CuGaS2 (chalcopyrite, I-42d, 16 atoms per cell, 298 K) | measured | volume of the conventional unit cell 299.5 Å³, or 18.72 Å³ per atom
C7H4Br (P21, 48 atoms per cell, 223 K, diffraction) | measured | volume of the conventional unit cell 559.4 Å³, or 11.65 Å³ per atom
Ce2AlRu2 (Cmce, 20 atoms per cell, polycrystal, X-ray diffraction) | measured | volume of the conventional unit cell 408.1 Å³, or 20.41 Å³ per atom
Mn7SiO12 (I-4c2, Z = 8, diffraction) | measured | volume of the conventional unit cell 1651 Å³, or 10.32 Å³ per atom
LuAg4 (I4/m, 10 atoms per cell, diffraction) | measured | volume of the conventional unit cell 185 Å³, or 18.50 Å³ per atom
KBO2 (R-3c, hexagonal axes, Z = 18, diffraction) | measured | volume of the conventional unit cell 1035 Å³, or 14.37 Å³ per atom
PbTiO3 (tetragonal, P4mm, Z = 1, 298 K) | measured | volume of the conventional unit cell 63.31 Å³, or 12.66 Å³ per atom
SrHg3 (Ni3Sn type, P63/mmc, Z = 2) | measured | volume of the conventional unit cell 208.8 Å³, or 26.10 Å³ per atom